Calculated properties

formula  symmetry  case  theory  remark  result
SnGe₅Se₁₂  C2, monoclinic  uniaxially strained by +1% along [100]  DFT-r2SCAN  -  distance from Sn to its farthest first-shell neighbor 2.562 Å
Hg₇Sn  P6̄m2, hexagonal  -  r2SCAN+rVV10  -  E_f 0.0 eV per atom
WMoS₄  Pmma, orthorhombic  vacancy on the S sublattice  the study of a defect in HSE06 (with r2SCAN+rVV10's lattice and size correction)  -  HSE06 defect acceptor level above the VBM 0.85 eV; deepest defect level from the nearest band edge (HSE06) 0.63 eV
AgScSe₂  P3̄m1, trigonal  substitutional As impurity at the Se site  r2SCAN with HSE06 band edges  -  E_ZPL (electron capture, initial charge 0) 1.31 eV; lattice relaxation energy for electron capture by the 0 charge state 0.15 eV; Eem (radiative e⁻ capture, initial charge 0) 1.16 eV; 300 K emission peak width (FWHM) for capture of a CBM electron by the 0 charge state 0.21 eV
rock salt PbS  -  Cr interstitial  r2SCAN+rVV10 with HSE06 band edges  further charges may be stable  charge-state transition level (3+/2+) referenced to the VBM 0.03 eV; charge-state transition level (3+/2+) under the CBM 0.77 eV; charge-state transition level (2+/+) referenced to the VBM 0.32 eV; charge-state transition level (2+/+) under the CBM 0.48 eV
Hf₆IrGa₂  P6̄2m, hexagonal  -  DFT-r2SCAN  -  L* 75; a* (CIELAB colour) 1; CIELAB b* 0.00; CIELAB chroma C* 1
BaMo(BO₃)₂  P1̄, triclinic  -  r2SCAN+U  -  maximum spin moment within an atomic sphere 1.13 μ_B
Hf₄MnIr₂  R3̄m, rhombohedral  -  DFT-r2SCAN  -  number of electrons in occupied 5d states per Hf atom 3.0; centre of gravity of the occupied Hf 5d states with respect to the Fermi energy -2.58 eV; number of electrons in occupied 3d states per Mn atom 6.1; centre of gravity of the occupied Mn 3d states with respect to the Fermi energy -1.04 eV; number of electrons in occupied 5d states per Ir atom 7.9; centre of gravity of the occupied Ir 5d states with respect to the Fermi energy -3.65 eV
Zr₃Sc₃Ru₂Pd₄  I4/mmm, tetragonal  ε_biax = +1.6% in the (110) plane  SevenNet-l3i5 (machine-learned potential)  -  strain energy per atom 2.455 meV atom⁻¹; mean in-plane stress (negative in compression) 1.435 GPa
Ra₂LaFeO₆  Fm3̄m, cubic  -  DFT-HSE06  not the ground state  min. optical phonon freq. at Γ (imag. as negative) 86.03 cm⁻¹
NbNi4Ru  F-43m  -  DFT-r2SCAN  -  reflectance at 450 nm 62 %; reflectance at 550 nm 61 %; reflectance at 633 nm 62 %; reflectance at 650 nm 63 %
SrAuIn₂Ge  I4mm, tetragonal  uniaxially strained by +1% along [110]  rVV10  -  DOS near EF (about ±0.2 eV) 0.293 states/eV per atom; strain energy per atom 0.435 meV atom⁻¹; σ (uniaxial, tension positive) 0.581 GPa
Rb₂CoPt₂S₄  C2/m, monoclinic  -  r2SCAN+rVV10 shifted to the HSE06 gap  -  static index of refraction (electronic only) 2.45; electronic contribution to the dielectric constant 6.01; refractive index at a wavelength of 589 nm 2.73; optical birefringence (λ → ∞) 0.249; Δn at 589 nm 0.377; direct optical absorption onset E_onset at 1 μm⁻¹ 2.28 eV
Ti₂TaB₆  P6/mmm, hexagonal  -  DFT-r2SCAN  -  unsigned quadrupole coupling constant (QCC) of Ta 855 MHz; max. NQR freq. (Ta) 183 MHz; Vzz(B) 0.18 ×10²¹ V/m²; quadrupole asymmetry parameter for boron 0.73; unsigned quadrupole coupling constant (QCC) of B 0.176 MHz; max. NQR freq. (B) 0.095 MHz
Ca3ZnIn3  C2/m  -  DFT-r2SCAN  -  worst-axis ρ0λ 45.2 ×10⁻¹⁶ Ω m²
Sb₂S₃  C2/m, monoclinic  interstitial Sb  DFT-HSE06  -  charge-state transition level (3+/+) referenced to the VBM 0.94 eV; charge-state transition level (3+/+) under the CBM 0.67 eV
HfAg2  P4/nmm  -  DFT-r2SCAN  -  min. optical phonon freq. at Γ (imag. as negative) 64.86 cm⁻¹
HfTaSeTe3  Pm  -  optB86b-vdW  -  DOS near EF (about ±0.2 eV) 0.483 states/eV per atom
SrCu₃  P6₃/mmc, hexagonal  -  DFT-r2SCAN  -  hyperbolic window width 0.00 eV; average interband dielectric loss factor ε″ over the 800–2500 nm band 37
TaVCr₄  F4̄3m, cubic  -  DFT-r2SCAN  -  density of states at the Fermi level 1.02 per eV per atom
YCuOS  P4/nmm  holes  r2SCAN + SOC  -  thermoelectric power at 600 K and a carrier density of 1e+18 cm⁻³ 721 μV/K; thermoelectric power at 600 K and a carrier density of 1e+19 cm⁻³ 523 μV/K; thermoelectric power at 600 K and a carrier density of 1e+20 cm⁻³ 327 μV/K; thermoelectric power at 600 K and a carrier density of 1e+21 cm⁻³ 146 μV/K
HgIn₄Te₃  Pmn2₁, orthorhombic  -  r2SCAN+rVV10  -  elastic stiffness C44 7.6 GPa; elastic stiffness C55 7.1 GPa; elastic stiffness C66 7.0 GPa
hexagonal Tm(0001)/trigonal Pd₃P₂S₈(0001) stack  -  -  r2SCAN+rVV10 with HSE06 band edges  this method failed a lab check: a barrier's change between two metals on one substrate; 4f levels left out  electron barrier height 0.70 eV; hole barrier height 1.82 eV
Sc₄PdAu₂Ga  R3̄m, rhombohedral  -  DFT-PBEsol  -  DOS near EF (about ±0.2 eV) 0.725 states/eV per atom; Hill-averaged shear modulus GH 39.00 GPa; VRH Young's modulus 104.7 GPa; C11 171.0 GPa; C12 88.39 GPa; C13 71.58 GPa
MnTiVS₄  Cm, monoclinic  -  DFT (LDA)  -  DOS near EF (about ±0.2 eV) 0.591 states/eV per atom; spin polarisation of the electronic states near the Fermi level -6.99 %; maximum site-projected spin moment 1.304 μ_B
Zr₅VC₆  C2/m, monoclinic  ε_biax = -1.5% in the (001) plane  DFT-r2SCAN  -  DOS near EF (about ±0.4 eV) 0.256 states/eV per atom; strain energy per atom 9.505 meV atom⁻¹; mean in-plane stress (negative in compression) -8.307 GPa
Cu₂HgSiTe₂S₂  C2, monoclinic  substitutional P impurity at the Si site  DFT-HSE06  -  charge-state transition level (+/0) referenced to the VBM 1.01 eV; donor ionization energy (+/0) 0.00 eV
ScAgGa4  Immm  -  DFT-r2SCAN  -  shortest Ga–Ga distance 2.53 Å; nearest-neighbour bond length d(Sc–Ga) 2.91 Å; nearest-neighbour bond length d(Ag–Ga) 2.93 Å
CsCdCO₃F  P6̄m2, hexagonal  -  BLYP  doubtful  hole effective mass (harmonic mean over directions) 5.381 mₑ
Dy₂Cr₂C₃  C2/m, monoclinic  -  DFT-r2SCAN  -  number of electrons in occupied 5d states per Dy atom 2.0; number of electrons in occupied 3d states per Cr atom 5.0; centre of gravity of the occupied Cr 3d states with respect to the Fermi energy -2.76 eV; number of electrons in occupied 2p states per C atom 3.2; centre of gravity of the occupied C 2p states with respect to the Fermi energy -3.60 eV
CaRhIrAs₂  I4̄m2, tetragonal  -  DFT-r2SCAN  -  400–700 nm absorption cross section per volume of a sphere in water in the small-particle limit 19 μm²/μm³; 700–1350 nm absorption cross section per volume of a sphere in water in the small-particle limit 7.3 μm²/μm³
MgCN₃H₃  P6₃/m, hexagonal  -  a hybrid's calculation of manganese's light (HSE06 ΔSCF on r2SCAN+U's structure, scaled to measurement)  -  Mn²⁺ emission energy 1.38 eV